At the r²SCAN level, the rubidium sodium gallium fluoride Rb3Na2GaF9 (space group P-3m1, trigonal) shows a magnetic moment per atom of 0.1 μ_B/atom.
According to r2SCAN+U, BeV2O4 (space group I41/a) (remark: the crystal is unstable) has an energy liberated by reaction with solid H2O of 0.68 eV per molecule.
According to PBEsol, yttrium disilicide (space group P6/mmm, hexagonal) (+1.6% uniaxial strain along [0001], other dimensions held) has a lowest optical phonon frequency at Γ (imaginary shown as negative) of 126.8 1/cm.
According to Tersoff (force field), B3 zinc monoxide (-2.4% uniaxial strain along [110]) has a strain energy per atom of 3.976 meV per atom and a longitudinal stress in uniaxial tension (+) or compression (−) of -4.648 GPa.
According to r2SCAN+rVV10, the rubidium magnesium thorium telluride Rb2MgThTe4 (space group P2/m, monoclinic) has an E above hull of 32 meV per atom, a cohesive energy (E_coh) of 3.80 eV per atom, a theoretical density of 5.26 g cm⁻³ and a formation energy with SOC of -1.318 eV per atom.
According to r²SCAN, AgCuGaInTe4 (space group I-4, tetragonal) has a volume per atom of 30 A^3/atom.
At the r2SCAN0 level, the zinc molybdenum oxide Zn2Mo3O8 (space group P63mc, hexagonal) shows a calculated bandgap energy of 4.0 eV. As measured, Zn2Mo3O8 (P63mc) has a band gap of 1.75 eV (polar hexagonal A2Mo3O8 (kamiokite type), single crystal, optical transmittance).
According to PBEsol+DMFT, the strontium palladium phosphide SrPdP (space group P-6m2, hexagonal) has a max. long-lived d moment (PM state) of 0.017 μ_B, a largest equal-time local magnetic moment of any d shell of 0.671 μ_B and an effective mass enhancement of 1.017.
According to Boltzmann equation in PET-MAD, on a structure that the potential relaxed and DFT didn't, the magnesium platinum oxide MgPt3O6 (space group Cmmm, orthorhombic) (temperature: 300) has a coherence fraction κC/κL at 300 K (MLIP, BTE) of 0.72 %, a four-phonon scattering fraction for heat-carrying phonons at 300 K (BTE, MLIP) of 7.9 %, a phonon MFP at 50% of cumulative κL at 300 K from the Boltzmann transport equation with an MLIP of 105.3 nm, a MLIP lattice thermal conductivity in the a direction at 300 K from the phonon BTE of 28.33 W/m-K, a lattice thermal conductivity along the b axis at 300 K from the Boltzmann transport equation with a machine-learning potential of 17.54 W/m-K and a κL along c at 300 K (MLIP-BTE) of 36.53 W/m-K.
According to r²SCAN, AlCuSeTe (space group Cc, monoclinic) has an RMS atomic displacement (Cu, a axis, 298 K) of 0.128 Å, an rms displacement of Cu along the b axis at 298 K of 0.130 Å, a u_rms,∥c(Cu, 298 K) of 0.125 Å, an RMS atomic displacement (Al, a axis, 298 K) of 0.100 Å, an rms displacement of Al along the b axis at 298 K of 0.102 Å and a u_rms,∥c(Al, 298 K) of 0.099 Å.
At the r²SCAN level, the La-Ag-Sn compound La3Ag4Sn2 (space group C2/m, monoclinic) shows a G of 29.4 GPa, a Young modulus of 75.7 GPa, a Poisson's ratio ν of 0.29, a theoretical density of 7.58 g cm⁻³, a K of 53.7 GPa and a universal anisotropy index A^U of 0.60.
At the r²SCAN level, the La-Zn-In compound La3ZnIn2 (space group P4/mmm, tetragonal) shows an ε″ (interband, 3 eV) of 10 and an ε″ (interband, 5 eV) of 6.0.
At the r²SCAN level, the tin vanadium selenide SnVSe2 (space group P63/mmc, hexagonal) shows a DOS at EF of 0.42 per eV per atom.
At the vdW-DF3-opt2 level, AuCuGaGeLa (space group Imm2, orthorhombic) (1 + 1 superlattice) shows a density of states within about 0.4 eV of the Fermi energy of 0.368 states/eV per atom.
According to r2SCAN+rVV10, a (110) slab of Li-Ir-Pd-In compound Li5IrPd4In6 (space group F-43m, cubic) has a surface energy σ of 1.1 J m⁻².
According to r2SCAN+rVV10, melt-quenched amorphous Te-In-Ge (12 at.% In and 11 at.% Ge, balance Te) (remark: a learned potential made the glass; this method failed its lab check; its conductivities tend to be low) has a κAF(600 K) of 0.136 W/m-K.
At the r2SCAN+rVV10 level, cubic FeRh(100) on hexagonal AlN(10-10) (remark: this method failed a lab check: work of separation) shows an interfacial work of separation of 2.66 J m⁻².
At the r²SCAN level, potassium beryllium phosphate (space group Pna21, orthorhombic) shows a highest infrared-active longitudinal optical mode frequency of 1257 1/cm.
According to HSE06, substitutional arsenic on the tin site in rock-salt tin monotelluride (space group Fm-3m, cubic) (1 in 16) has a calculated highest occupied to lowest unoccupied eigenvalue gap of 0.000 eV.
At the r²SCAN level, the Mo-Rh-Pt compound Mo2Rh5Pt (space group Amm2, orthorhombic) shows a mean interband ε″ (800–2500 nm) of 56.
At the HSE06 level, substitutional tin on the indium site in silver cadmium indium sulfide AgCdInS3 (space group Cm, monoclinic) (remark: further charges may be stable) shows an ε(+1/0) − Ev of 1.23 eV and an Ec − ε(+1/0) of 0.02 eV.
According to HSE06+D3, γ′-trinickel aluminide (space group Pm-3m, cubic) has a lattice parameter a of 3.489 Å. In the lab, it shows a = 3.57 Å (γ').
At the SevenNet-l3i5 (machine-learned potential) level, BBr2MgO3RbZn (space group R3, rhombohedral) (on the lattice of KMgZnBO3Br2) shows a lowest optical phonon frequency at Γ (imaginary shown as negative) of 28.65 1/cm.
At the r²SCAN level, Au3In (space group Pm-3m) shows an Au–Au nearest-neighbor distance of 2.96 Å and a nearest-neighbour Au–In distance of 2.96 Å.
According to r2SCAN+SOC, the V-Ru-Rh compound V2RuRh (space group C2/m, monoclinic) has a magnetocrystalline anisotropy energy per unit volume of 0.020 MJ/m³ and a magnetocrystalline anisotropy (MCA) of 0.0034 meV per magnetic atom.
According to PBEsol, olivine dimagnesium silicate has a volume per atom of 10 A^3/atom. When it is measured, the volume is 10.33 Å³/atom (298 K, diffraction).
According to r2SCAN+rVV10, O4Sb2Sr (space group C2/m, monoclinic) has a G of 16.4 GPa, a Young modulus of 40.4 GPa, a Poisson's ratio ν of 0.23, a theoretical density of 5.22 g cm⁻³, a K of 18.8 GPa and a universal anisotropy index A^U of 4.5.
According to r2SCAN+D3(BJ), the tantalum tungsten platinum selenide Ta2WPtSe8 (space group P-6m2, hexagonal) has a volume per atom of 22 A^3/atom.
According to r²SCAN, the indium molybdenum oxide InMo4O6 (space group P4/mbm, tetragonal) has a bulk modulus K of 172 GPa.
At the r2SCAN+rVV10 level, HfTe3 (space group P21/m) (remark: without LO-TO splitting) shows a highest Γ-point phonon frequency of 181 1/cm.
According to HISS, Cu2InAlSeS3 (space group P1) has a calculated bandgap energy of 2.6 eV.
At the r²SCAN level, Ti4VFe3 (space group P4/mmm) shows a single-crystal elastic constant C11 of 331 GPa, a single-crystal elastic constant C12 of 72.5 GPa, a single-crystal elastic constant C13 of 101 GPa, a single-crystal elastic constant C33 of 322 GPa, a single-crystal elastic constant C44 of 82.4 GPa and a single-crystal elastic constant C66 of 76.9 GPa.